Q: What does Boltzmann equation in r²SCAN+rVV10 give for chalcopyrite silver indium telluride?
A: The r2SCAN BTE coherent share of κ<sub>lat</sub> at room temperature is 5.81 %, the r2SCAN Boltzmann-transport lattice thermal conductivity anisotropy (highest/lowest direction) at room temperature is 1.09, the minimum principal component of κ<sub>ph</sub>(300 K) from the BTE at the r²SCAN level is 1.54 W/(m·K), the mean relative spectral width of the phonon modes at room temperature from Boltzmann transport theory at the r²SCAN level is 4.98 % and the orientation-averaged phonon thermal conductivity at room temperature from r²SCAN Boltzmann transport calculations is 1.58 W/(m·K).
Measurements on AgInTe2 (I-42d) find a thermal conductivity of 2.05 W/(m K) (polycrystal, 295 K, laser flash).

Q: What does DFT-r2SCAN give for RhPt<sub>5</sub>In<sub>2</sub> in Pbam?
A: The R at λ = 450 nm is 59 %, the R at λ = 550 nm is 68 %, the R at λ = 633 nm is 64 % and the R at λ = 650 nm is 63 %.

Task: estimate the DFT-r2SCAN result for the (0 0 1) surface plane of double perovskite lanthanum zinc titanate (terminated by a half layer of La<sub>2</sub>O<sub>2</sub> over 2 O, ZnTi, 2 O and La<sub>2</sub>O<sub>2</sub>).
Answer: surface energy 1.8 J m⁻²

Task: estimate the rev-vdW-DF2 result for PtSnMoS<sub>6</sub> in P3m1.
Answer: formation energy -0.5 eV atom⁻¹

Q: What does DFT-r2SCAN give for Y<sub>3</sub>Mg<sub>2</sub>VS<sub>8</sub> in R-3m?
A: The electric field gradient (EFG) V<sub>zz</sub> at vanadium nuclei is 6.36 ×10²¹ V/m², the EFG asymmetry parameter η at the V site is 0.61, the magnitude of C<sub>Q</sub>(V) is 8.00 MHz and the highest-frequency V NQR line is 1.65 MHz.

Q: What does r²SCAN+rVV10 give for C<sub>15</sub>H<sub>13</sub>Cl<sub>2</sub>N<sub>3</sub>O<sub>5</sub>Pt in P-1?
A: The H–O nearest-neighbor distance is 0.97 Å, the H–C nearest-neighbor distance is 1.08 Å, the N–C nearest-neighbor distance is 1.34 Å, the O–Cl nearest-neighbor distance is 1.44 Å, the N–Pt nearest-neighbor distance is 1.93 Å and the Pt–Cl nearest-neighbor distance is 2.31 Å.

Q: What does DFT-HSE06 give for BaCoTeO<sub>6</sub> in C2?
A: The ion-clamped dielectric constant is 4.13, the refractive index (RI) is 2.03, the birefringence Δn is 0.351, the sub-gap reflectivity R is 0.116 and the electronic polarizability α<sub>e</sub> is 15.8 Å³ per formula unit.

Task: estimate the HSE06+SOC result for free carriers (electrons) in arsenic pentasulfide in Fdd2.
Answer: S (300 K, doping 1e+18 cm⁻³) -576 uV/K, S (300 K, doping 1e+19 cm⁻³) -379 uV/K, S (300 K, doping 1e+20 cm⁻³) -191 uV/K and S (300 K, doping 1e+21 cm⁻³) -57 uV/K

Q: What does DFT-r2SCAN give for sigma-phase Ta<sub>2</sub>Al?
A: The shear modulus μ is 107 GPa, the modulus of elasticity is 268 GPa, the Poisson coefficient is 0.26, the volumetric mass density is 12.7 g/cm3, the modulus of hydrostatic compression is 185 GPa and the A^U is 0.07.
Experimentally, it has a density of 12.774 g/cm³ (X-ray).

Q: What does DFT-r2SCAN give for La<sub>2</sub>RuZn<sub>3</sub> in R-3m?
A: The hyperbolic spectral bandwidth Δ(ħω) is 0.00 eV and the mean imaginary part of the interband dielectric function from 800 to 2500 nm is 41.

Q: What does the RPA on the volume (on r²SCAN's orbitals) give for thorium monotelluride in Pm-3m?
A: The RPA atomic volume is 28.26 Å3/atom.
Measurements on ThTe (Pm-3m) find a volume of 28.02 Å³/atom (diffraction).

Task: estimate the DD-r²SCANH result for chalcopyrite magnesium silicon phosphide (uniaxial [001] strain of -2.25%, laterally clamped).
Answer: computed minimum direct energy gap 2.009 eV
As measured, unstrained MgSiP2 (I-42d) has a band gap of 2.2 eV.

Task: estimate the r²SCAN with HSE06 band edges result for Al on Si's site in forsterite (Mg2SiO4) in Pnma (remark: further charges may be stable).
Answer: unpaired-spin count for q = 0 1 and unpaired-spin count for q = -1 0.00

Q: What does DFT-r2SCAN give for Y<sub>3</sub>IrAl<sub>3</sub>Si<sub>2</sub> in P-62m?
A: The Si 3p orbital occupancy per atom is 3.1 and the E<sub>F</sub>-referenced center of mass of the occupied Si 3p partial DOS is -3.01 eV.

Q: What does DFT-r2SCAN give for Rh<sub>3</sub>Ir in Cmmm?
A: The Re ε<sub>r</sub> at 633 nm wavelength is -36 and the ε″(633 nm) is 37.

Q: What does SevenNet-0+D3(BJ) (machine-learned potential) give for C<sub>4</sub>H<sub>12</sub>F<sub>4</sub>O<sub>2</sub>Te<sub>2</sub>Sn<sub>2</sub> in P-1?
A: The Voigt–Reuss–Hill shear modulus is 4.86 GPa, the modulus of elasticity (Hill average) is 13.00 GPa and the Voigt-Reuss-Hill Poisson ratio ν<sub>VRH</sub> is 0.337.

Q: What does DFT-r2SCAN give for CuAg in P-6m2?
A: The average volume per atom is 15 Å3/atom.

Q: What does r²SCAN with HSE06 band edges give for a Si dopant on a Ga site in SrGaTaO<sub>5</sub> in C2/c (growth conditions most conducive to defect formation) (remark: further charges may be stable)?
A: The formation energy E<sub>f</sub> of the defect with charge +1 for a Fermi level at the top of the valence band is -3.40 eV and the formation energy E<sub>f</sub> of the defect with charge 0 for a Fermi level at the top of the valence band is 1.38 eV.

Task: estimate the r²SCAN+rVV10 result for Cmcm FeAl<sub>6</sub>(100) grown on Fm-3m titanium nitride (100).
Answer: separation work 1.65 J m⁻², shortest film–substrate distance 1.96 Å and contact potential difference (CPD) 1.12 eV

Task: estimate the r²SCAN+rVV10 result for Cs<sub>2</sub>AuZnO in P2<sub>1</sub>/m.
Answer: Zn–O nearest-neighbor distance 1.86 Å, Au–Zn nearest-neighbor distance 2.55 Å and Cs–O nearest-neighbor distance 2.93 Å

Q: What does r²SCAN shifted to the HSE06 gap give for Li<sub>7</sub>(NH)<sub>3</sub>(NH<sub>2</sub>) in Pna2<sub>1</sub>?
A: The long-wavelength refractive index is 1.75, the ion-clamped dielectric constant is 3.08, the index of refraction at 589 nm is 1.79, the double refraction at long wavelengths is 0.025, the birefringence at 589 nm is 0.030 and the Abbe value is 27.

Q: What does r²SCAN shifted to the HSE06 gap give for CuAlTeSe in Cc?
A: The long-wavelength refractive index is 2.69, the ion-clamped dielectric constant is 7.25, the index of refraction at 589 nm is 2.98, the double refraction at long wavelengths is 0.009, the birefringence at 589 nm is 0.021 and the direct optical absorption onset E<sub>onset</sub> at 1 μm⁻¹ is 2.34 eV.

Task: estimate the DFT-r2SCAN result for LaRhPd in Imma.
Answer: R at λ = 450 nm 52 %, R at λ = 550 nm 54 %, R at λ = 633 nm 60 % and R at λ = 650 nm 60 %

Task: estimate the DFT-r2SCAN result for chervetite (lead pyrovanadate).
Answer: energy above the hull (EAH) 0.0 meV atom⁻¹, crystal binding energy relative to isolated atoms 5.36 eV atom⁻¹, volumetric mass density 6.32 g/cm3 and ΔE<sub>f</sub> with SOC -2.130 eV atom⁻¹
When Pb2V2O7 (P21/c) is measured, the density is 6.31 g/cm³ (chervetite, measured specific gravity) and the formation enthalpy is -509.9 kcal/mol (powder, 298.15 K, from the elements, solution calorimetry).